r²SCAN predicts that Ru2CoPt4Cu [P4/mmm] has a mean atomic volume of 14.1 A^3/atom. r²SCAN gives La2Mg3Ge3 [C2/m] a mean atomic volume of 25.1 A^3/atom. r²SCAN gives ideal beta-cristobalite SiO$_2$ a mean atomic volume of 16.9 A^3/atom. When it is measured, the volume is 15.04 Å³/atom (diffraction). r²SCAN gives In$_2$Ga$_2$P$_3$As [Pm, #6] a mean atomic volume of 23.6 A^3/atom. SevenNet-0 (machine-learned potential) predicts that UPtAu$_4$ [F$\bar{4}$3m, #216] has a mean atomic volume of 19.8 A^3/atom. GGA-PBEsol predicts that ScZr$_5$Rh$_6$ [Cmmm, #65] has a mean atomic volume of 17.1 A^3/atom. PET-OMat-S (machine-learned potential) predicts that RbLiCl$_2$ [P4/nmm, #129] (+1.6% uniaxial strain along [001]) has a mean atomic volume of 27.4 A^3/atom. HSE06 predicts that LaAuO [P4/nmm, #129] has a mean atomic volume of 20.8 A^3/atom. r²SCAN+U predicts that PbCo$_2$(HPO$_3$)$_3$ [Cm, #8] has a mean atomic volume of 11.6 A^3/atom. As measured, PbCo2(HPO3)3 (R3m) has a volume of 11.55 Å³/atom (293 K, diffraction). r²SCAN+D4 predicts that Nb$_2$PS$_{10}$ [P2$_1$2$_1$2, #18] has a mean atomic volume of 25.2 A^3/atom. Experiment gives it a volume of 24.67 Å³/atom (293 K, diffraction). r²SCAN+D3(BJ) predicts that Li2B [R-3m] has a mean atomic volume of 14.0 A^3/atom. r²SCAN predicts that Zr$_3$TiCu$_2$Au$_6$ [I4mm, #107] has a mean atomic volume of 17.6 A^3/atom. r²SCAN gives Cs4PtTe [P4/mmm] a mean atomic volume of 52.1 A^3/atom. r²SCAN predicts that Cd$_3$Zn$_2$S$_2$Te$_3$ [Imm2, #44] has a mean atomic volume of 28.3 A^3/atom. MACE-MPA-0 (machine-learned potential) gives Ag$_2$CdGeSeTe$_3$ [Cm, #8] (+2% uniaxial strain along [100]) a mean atomic volume of 32.1 A^3/atom. r²SCAN+rVV10 predicts that Al$_2$SbAs [Pmm2, #25] has a mean atomic volume of 25.8 A^3/atom. r²SCAN predicts that Mn$_2$Fe$_3$Al$_4$ [P$\bar{3}$m1, #164] has a mean atomic volume of 13.1 A^3/atom. HSE06 gives RbKO2 [C2/c] a mean atomic volume of 20.8 A^3/atom. vdW-DF3-opt2 predicts that AuCuIn$_2$O$_4$ [P$\bar{6}$m2, #187] (at 4 GPa) has a mean atomic volume of 13.9 A^3/atom. r²SCAN+rVV10 gives C$_3$H$_5$N$_2$O$_4$PZn [P2$_1$/c, #14] a mean atomic volume of 10.3 A^3/atom. MS2 gives AlB2-type TaB$_2$ [P6/mmm, #191] a mean atomic volume of 9.0 A^3/atom. In experiments on TaB2 (P6/mmm), the volume is 8.90 Å³/atom (diffraction). r²SCAN+rVV10 gives Cs$_6$RaBr$_8$ [R$\bar{3}$, #148] a mean atomic volume of 45.2 A^3/atom. r²SCAN+rVV10 gives C$_{11}$H$_{18}$O$_3$ [P2$_1$, #4] a mean atomic volume of 8.1 A^3/atom. PET-OMat-S (machine-learned potential) predicts that WInO4 [P-3m1] (-3% biaxial strain in the (10-10) plane) has a mean atomic volume of 18.6 A^3/atom. r²SCAN predicts that SrCaPtZn [F$\bar{4}$3m, #216] has a mean atomic volume of 24.2 A^3/atom. MACE-MPA-0 (machine-learned potential) gives ScNi$_2$Pt$_3$ [Cmmm, #65] a mean atomic volume of 15.8 A^3/atom. r²SCAN+rVV10 gives KGaAl2Br8 [R-3] a mean atomic volume of 32.2 A^3/atom. HSE06+D3 gives RbTiTaO$_5$ [Pnma, #62] a mean atomic volume of 14.2 A^3/atom. r²SCAN gives CaPdAg3 [P21/m] a mean atomic volume of 18.9 A^3/atom. GGA-PBEsol gives MnCo [Pm-3m] (+4.5% uniaxial strain along [001]) a mean atomic volume of 11.2 A^3/atom. LDA gives VTaO4 [P21/c] a mean atomic volume of 10.6 A^3/atom. r²SCAN predicts that trirutile CoSb$_2$O$_6$ has a mean atomic volume of 11.3 A^3/atom. In the lab, CoSb2O6 (P42/mnm) shows a volume of 11.14 Å³/atom (diffraction).